Q: What does r2SCAN+rVV10 give for the (001) surface of Cd4Te2SeS (space group I-42m) (ending in half a plane of Cd over SeS, from the bulk band edges)?
A: The surface ionization energy is 5.52 eV.

Q: What does r2SCAN and HSE06 give for BaAuF₆ (space group P1̄)?
A: The strongest infrared line is 369 cm-1, the strongest infrared line's intensity is 402 km/mol, the total infrared intensity is 1523 km/mol and the highest polar longitudinal frequency is 619 cm-1.

Q: What does r²SCAN give for Mg₃Rh₂Al₇ (space group C2/c)?
A: The states at the Fermi level is 0.30 per eV per atom.

Task: estimate the r²SCAN result for YCuOS (space group P4/nmm).
Answer: electron mass (in the ab plane) 0.33 m_e and electron mass (along c) 0.63 m_e

Q: What does r²SCAN give for Ti2Co3CuGa2 (space group P42/mcm)?
A: The lead of parallel spins over the best other order is 8 meV per magnetic atom.

Q: What does r2SCAN+rVV10 give for the Sb₂AsSe₂ (101̄) surface (space group C2/m) (outermost layer Sb, subsurface Se and As)?
A: The surface energy is 0.44 J/m².

Q: What does r²SCAN give for KLaHf₂O₆ (space group P4/mmm) (remark: doubtful)?
A: The hole mass (harmonic mean over directions) is 1.542 m_e.

Task: estimate the r2SCAN+rVV10 result for Tl₂Cu₂SiTe₄ (space group Ibam).
Answer: energy of formation -0.17 eV per atom

Q: What does r²SCAN give for Ga₃Al/Al₂O₃ (remark: a learned potential made the glass)?
A: The work function of the parted electrode is 4.20 eV and the unrelaxed work of separation is 1.20 J/m².

Task: estimate the r²SCAN result for AcMnIO₆ (space group P312).
Answer: Curie Weiss temperature -18 K

Task: estimate the r2SCAN+U result for Sr₃Mo₂O₇ (space group Immm).
Answer: percent change of axes for 1 percent of volume (a) 0.27, percent change of axes for 1 percent of volume (b) 0.35 and percent change of axes for 1 percent of volume (c) 0.38

Q: What does HSE06+SOC give for p-type transport in Ca₂WO₅ (space group C2)?
A: The Seebeck coefficient at 900 K (doping 1e+18 per cm³) is 818 μV/K, the Seebeck coefficient at 900 K (doping 1e+19 per cm³) is 620 μV/K, the Seebeck coefficient at 900 K (doping 1e+20 per cm³) is 422 μV/K and the Seebeck coefficient at 900 K (doping 1e+21 per cm³) is 227 μV/K.

Q: What does r²SCAN give for the ZrCu (010) surface (space group Cm) (outermost layer Zr, subsurface 2 Cu)?
A: The work function is 3.84 eV.

Task: estimate the HSE06 result for Pb2OsO5(OH) (space group Cm).
Answer: calculated band gap 1.28 eV

Task: estimate the r2SCAN+U result for praseodymium orthoferrite (PrFeO₃).
Answer: bulk modulus 180 GPa

Task: estimate the HSE06 result for Sr(SCN)₂ (space group C2/c).
Answer: calculated band gap 5.00 eV

Task: estimate the r²SCAN result for In7OsAs8S32 (space group C2) (remark: the magnetic order is undecided).
Answer: largest atomic moment 0.32 μB, magnetisation 0.01 T and lead of parallel spins over the best other order 0.0 meV per magnetic atom

Task: estimate the LDA result for LuTaO4 (space group I-4m2).
Answer: lowest optical phonon at the zone centre (negative if imaginary) 56.48 cm⁻¹, mean electronic relative permittivity 4.596, long-wavelength refractive index (mean over directions) 2.144 and birefringence (extraordinary less ordinary index) -0.099
Experimentally, LuTaO4 (M'-type fergusonite, P2/a, P2/c) has an electronic permittivity of 4.18 (ceramic, 300 K, infrared reflectivity fit).

Task: estimate the r²SCAN result for ScSnH (space group P6̄m2).
Answer: colour CIELAB (L*) 76, colour CIELAB (a*) -3, colour CIELAB (b*) -2 and colour CIELAB (C*) 3

Task: estimate the r2SCAN+U shifted to the HSE06 gap result for FeAl₂TeO₈ (space group Cmmm).
Answer: refractive index at 589 nm (along a) 2.40, refractive index at 589 nm (along b) 2.06 and refractive index at 589 nm (along c) 2.26

Task: estimate the PBEsol+U result for Pb₂HfTiO₆ (space group P4/mmm) (P4/mmm configuration, 33% heteroatomic pairs) (remark: doubtful: it includes the strain energy of another functional's geometry).
Answer: energy relative to the Fm-3m order 12.67 meV/atom

Q: What does r²SCAN give for Ti₂InC (space group R3m)?
A: The reflectance (450 nm) is 46 %, the reflectance (550 nm) is 47 %, the reflectance (633 nm) is 48 % and the reflectance (650 nm) is 48 %.

Task: estimate the r2SCAN+rVV10 shifted to the HSE06 gap result for TlHg₅Cl₁₁ (space group C2/m).
Answer: refractive index at 589 nm (at 4° from a) 1.92, refractive index at 589 nm (along b) 1.93 and refractive index at 589 nm (nearly perpendicular to the ab plane) 2.20

Q: What does HSE06 give for Tl2Hg3Te4 (space group C2/c)?
A: The energy of formation is -0.29 eV per atom.